hybrid DFT (HSE06) gives rhombohedral Bi2GeSe3Te [R3m, #160] a theoretical direct gap E_g^dir of 0.72 eV. G0W0 with spin-orbit coupling gives RbCl3 [I4/mcm] a theoretical energy gap of 5.1 eV. r2SCAN+rVV10 gives trigonal BiCI2Sb [P3m1, #156] a magnetic moment per atom of 0.0 μB per atom. DFT (r2SCAN) predicts that cubic Pb3Y [Pm-3m, #221] has a formation energy per atom of -0.4 eV per atom. Measurements on it find a formation enthalpy of -112.1 kJ/mol (direct isoperibol calorimetry). r2SCANh gives trigonal Li2Lu2O5Rb2 [P3m1, #156] a theoretical energy gap of 3.4 eV. DFT-PBEsol gives monoclinic Ge3SnTe4 [Cm, #8] a hole eff. mass (directional harmonic avg.) of 0.084 m₀. DFT (r2SCAN) gives fergusonite lanthanum niobate a density of 5.85 g/cm^3 and an energy of cohesion of 7.05 eV per atom. When LaNbO4 (C2/c) is measured, the density is 5.906 g/cm³ (monoclinic, powder, X-ray density, XRD unit cell). the Wannier-Mott model (on r2SCAN's masses and permittivity) gives cubic perovskite cesium tin tribromide a theoretical electron–hole binding energy counted in the optical gap E_opt of 0.01 eV. r2SCAN+U predicts that orthorhombic Cl5KMnRb [Pmmm, #47] has a maximum atomic magnetic moment μ_max of 3.77 μ_B, a saturation magnetization of 0.00 T and an energy of the lowest non-ferromagnetic order relative to the ferromagnetic state of -58 meV per magnetic atom. r2SCANh gives orthorhombic magnesium tin nitride [Pmn2_1, #31] a volume per atom of 14 Å³/atom. PET-OMAD-S (machine-learned potential) gives cubic perovskite potassium tantalum oxide (at 4 GPa) a volume per atom of 12 Å³/atom. As measured, KTaO3 (Pm-3m) at ambient pressure has a volume of 12.69 Å³/atom (298 K, diffraction). DFT-PBEsol predicts that PbSn2 [Fm-3m] (on the lattice of PtSn2) has a mean nearest-neighbour distance of 2.796 Å and a mean bond length between the Pb site and its 8 nearest neighbours of 2.796 Å. hybrid DFT (HSE06) gives Cs3GaWO6 [P1] a theoretical energy gap of 5.0 eV. DFT (r2SCAN) predicts that orthorhombic C4CoSc3 [Immm, #71] has a total solar absorptance of a smooth, flat surface of 55 %, a plasmonic quality factor −ε_1/ε_2 at 633 nm of 0.00, an optical reflectivity at a wavelength of 633 nm of 47 % and a T_vis (10 nm film) of 30 %. PBE+D3(BJ) predicts that a freestanding sheet of monoclinic In4SSe3 [Cm, #8] (1 ML) has a cleavage energy of 0.3 J/m². DFT (r2SCAN) gives rhombohedral Ba2FN [R-3m, #166] a formation energy per atom of -2.0 eV per atom. hybrid DFT (HSE06) predicts that tetragonal AcNbO6Ra2 [I4/m, #87] has a formation energy per atom of -3.0 eV per atom. r2SCAN+rVV10 predicts that monoclinic Y2C2HCl [C2/m, #12] has a volume per atom of 16 Å³/atom. DFT-PBEsol gives hexagonal PPaPt [P-6m2, #187] a volume per atom of 18 Å³/atom. DFT-PBEsol gives trigonal Al3CuPt [P3m1, #156] (constrained to the CoCuAl3 lattice) a c-axis resistivity scaling figure of merit (ρ_0λ) of 17.65 10⁻¹⁶ Ω m². r2SCAN+U gives trigonal nickel orthotellurate [P-31c, #163] (remark: the magnetic order is undecided) a maximum atomic magnetic moment μ_max of 1.72 μ_B, a saturation magnetization of 0.00 T and an energy of the lowest non-ferromagnetic order relative to the ferromagnetic state of -4.6 meV per magnetic atom. Measurements on Ni3TeO6 (R3) find an ordered moment of 2.03 μB (for Ni, neutron powder diffraction). DFT (r2SCAN) gives Li7Mn5As6 [C222] a maximum atomic magnetic moment μ_max of 4.15 μ_B, a saturation magnetization of 0.50 T, an absolute DOS spin polarization at E_F of 100 % and an energy of the lowest non-ferromagnetic order relative to the ferromagnetic state of -206.5 meV per magnetic atom. PET-OMat, anharmonic (SCPH), on a structure that the potential relaxed and DFT didn't gives orthorhombic K2PtTe2 [Immm, #71] (temperature: 600) a lowest static phonon frequency in the supercell at 600 K (SCPH, machine-learned potential) of 8 cm^-1, a SCPH static frequency of the lowest cell-doubling phonon at 600 K with an MLIP of 12 cm^-1, a static frequency of the lowest-lying zone-centre optic mode at 600 K by SCPH with a machine-learning interatomic potential of 46 cm^-1, a degree of anharmonicity σ at 600 K from SCPH with a machine-learning potential of 0.34, an equilibrium volume at 600 K (SCPH, MLIP) of 35.32 Å³/atom and a F_vib(600 K, SCPH, MLIP) of -243.8 meV atom⁻¹. DFT-PBEsol predicts that tetragonal HfO6SnSr2 [P4/m, #83] has a static dielectric constant κ of 39.